Mg4TiN4 (P-1), at 600 K; r2SCAN; a-axis lattice thermal conductivity: 6.1 W/m-K; phonon thermal conductivity along b: 6.3 W/m-K; LTC along the c-axis: 6.1 W/m-K
LaRh6Ge4 (P-6m2, #187); r2SCAN; elastic shear modulus: 82.4 GPa; E: 216 GPa; Poisson ratio (ν): 0.31; density: 10 g/cc; bulk modulus B: 190 GPa; A^U: 0.09
BaBi(PO4)2 (P-3, #147); r2SCAN; ⟨q_Bader⟩(Ba): 1.72 e; ⟨q_Bader⟩(Bi): 2.34 e; ⟨q_Bader⟩(P): 3.86 e; ⟨q_Bader⟩(O): -1.47 e
YCo6Si4 (P-6m2, #187); r2SCAN; principal EFG component Vzz at the Y site: -4.86 ×10²¹ V/m²; η of the EFG at Y: 0.02
IrIn3 (P42/mnm), (001) surface, ending in In over IrIn; r2SCAN; outward displacement of the outermost In atoms relative to the slab centre: -0.09 Å
SbAsS3 (Pnma, #62), electrons; HSE06 + spin-orbit coupling; thermoelectric power at 300 K and a carrier density of 1e+18 cm⁻³: -458 uV/K; thermoelectric power at 300 K and a carrier density of 1e+19 cm⁻³: -276 uV/K; thermoelectric power at 300 K and a carrier density of 1e+20 cm⁻³: -144 uV/K; thermoelectric power at 300 K and a carrier density of 1e+21 cm⁻³: -52 uV/K
MgZnSe2 (Pna2_1, #33); HSE06; formation energy from the elements: -1.14 eV per atom
BeCd2ZnAs8 (010) (P-1, #2); r²SCAN+rVV10; specific surface energy: 0.65 J/m^2
Hf2TiIr3 (Immm); r2SCAN; N(EF) including spin-orbit coupling: 0.38 per eV per atom; cohesive energy including spin-orbit coupling: 7.02 eV per atom
LaGaTe2 (P21/m), F on Te's site, site 2e at 0.7 0.25 0.42, in the growth that favours it most; r²SCAN+rVV10 with HSE06 band edges (remark: further charges may be stable); formation energy in the +1 charge state with the Fermi level at the valence band maximum: 1.09 eV; formation energy in the 0 charge state with the Fermi level at the valence band maximum: 2.27 eV; formation energy in the -1 charge state with the Fermi level at the valence band maximum: 3.33 eV
NiFeCrO4 spinel (P4_122, #91); r²SCAN+U; O 2p orbital occupancy per atom: 5.1; VBM-referenced center of mass of the occupied O 2p partial DOS: -3.57 eV
Cs3NaCe3Te8 (R-3m, #166); r²SCAN+rVV10; atomic volume: 42.2 Å^3/atom
TiS2(0001) [P-3m1] on top of BaSnO3(100) [Pm-3m]; r²SCAN+rVV10; work of interfacial separation: 0.533 J/m^2; minimum atom–atom distance between film and substrate: 2.80 Å; dipole potential step across the interface: 0.0697 eV
Ca4Ga2PaTaO12 (P-1, #2), neutral vacancy on the O sublattice, μ_O at the O-rich limit; r2SCAN; energy of formation: 5.84 eV
Gd2Te4SO14 (P-1); r2SCAN; E_hull: 0.0 meV atom⁻¹; cohesive energy per atom: 4.74 eV per atom; density: 5.79 g/cc; formation enthalpy with spin-orbit coupling: -1.882 eV per atom
Mg7Pt9 (P4/mmm, #123), neutral vacancy on the Pt sublattice; r2SCAN; change in total cell magnetization due to one vacancy: 0.00 μ_B
AlB2-type TaB2, [0001] axis strained uniaxially by -1.5%; PBEsol; atomic volume: 9.0 Å^3/atom [measured: unstrained TaB2 (P6/mmm): volume = 8.93 Å³/atom (diffraction)]
Rb3SmTb2Te6 (C2/m, #12); r²SCAN+rVV10 (remark: 4f levels left out); E_hull: 0.0 meV atom⁻¹; density: 5.54 g/cc; formation enthalpy with spin-orbit coupling: -1.647 eV per atom
Bi2Ge3Te6 (R3m); HSE06 + spin-orbit coupling; thermoelectric power of the undoped crystal at 300 K with density-of-states scattering: 15 uV/K; thermoelectric power of the undoped crystal at 600 K with density-of-states scattering: 24 uV/K; thermoelectric power of the undoped crystal at 900 K with density-of-states scattering: 31 uV/K
Mg5NiPd2In2 (P4/mbm, #127); r2SCAN; optical absorption per unit volume of a small spherical particle in water between 400 and 700 nm: 15 μm²/μm³; optical absorption per unit volume of a small spherical particle in water between 700 and 1350 nm: 2.7 μm²/μm³
Ca2ScSbO6 (001) (P2_1/c, #14), outermost layer Ca2O2, subsurface 2 O, from the bulk band edges; r2SCAN; conduction band minimum below the vacuum level: 0.46 eV
Lu5Pd2Sb (I4/mcm, #140); r2SCAN; formation energy from the elements: -0.81 eV per atom
Cs2HfF6 (P-3m1), holes; r²SCAN + spin-orbit coupling (remark: The holes are so heavy that they may hop rather than move in bands, which the calculation assumes); (PF/τ)_max (300 K): 8.1 ×10¹⁰ W/(m K² s); (PF/τ)_max (600 K): 8.2 ×10¹⁰ W/(m K² s); (PF/τ)_max (900 K): 8.0 ×10¹⁰ W/(m K² s)
Fr2TlYI6 (Fm-3m); r²SCAN + spin-orbit coupling; magnitude of the valence-band spin splitting: 0.00 meV; valence-band spin-splitting strength αv: 0.00 eV Å; magnitude of the conduction-band spin splitting: 0.00 meV; coefficient α of the linear-in-k spin splitting in the conduction band: 0.00 eV Å
CaY4AgAlBi (P21/m), neutral Bi vacancy, Bi-rich; r2SCAN; energy of formation: 3.15 eV
HgPb3Se3Te (R3m, #160); HSE06; lowest optical phonon frequency at Γ (imaginary shown as negative): 30.22 1/cm
ScPSe (Pnma, #62); PBEsol; formation energy from the elements: -1.35 eV per atom
LiCuCdF6 (P-31c, #163); r²SCAN shifted to the HSE06 gap; RI (long-wavelength limit): 1.65; high-frequency dielectric constant: 2.73; 589 nm refractive index: 1.70; long-wavelength birefringence: 0.009; Δn(589 nm): 0.009; Abbe's number: 17
MnPa6Cl15 (Fmm2, #42); r²SCAN+U+rVV10; valence band effective density of states Nv at 300 K: 1.5e+20 cm^-3; ΔE to next VB (same spin): 0.09 eV; ΔE to VB top of opposite spin: 0.27 eV
Y3AgO6 (P-1, #2); r2SCAN; formation energy from the elements: -2.96 eV per atom
ScPtIn (P-62m, #189); PBEsol + spin-orbit coupling; free-carrier plasma frequency: 3.3 eV; RMS Fermi speed: 0.33 ×10⁶ m/s; total DOS at the Fermi level (both spins): 0.72 per eV per atom; total e–ph coupling constant: 0.57; electron-phonon coupling parameter for transport: 0.68; phonon energy at which the cumulative transport electron-phonon coupling reaches half its total: 8.6 meV
Li2Ga2GeS6 (Fdd2, #43), holes; HSE06 + spin-orbit coupling; peak thermoelectric power factor per relaxation time at 300 K for a thermopower magnitude of 100 μV/K or more: 5.6 ×10¹⁰ W/(m K² s)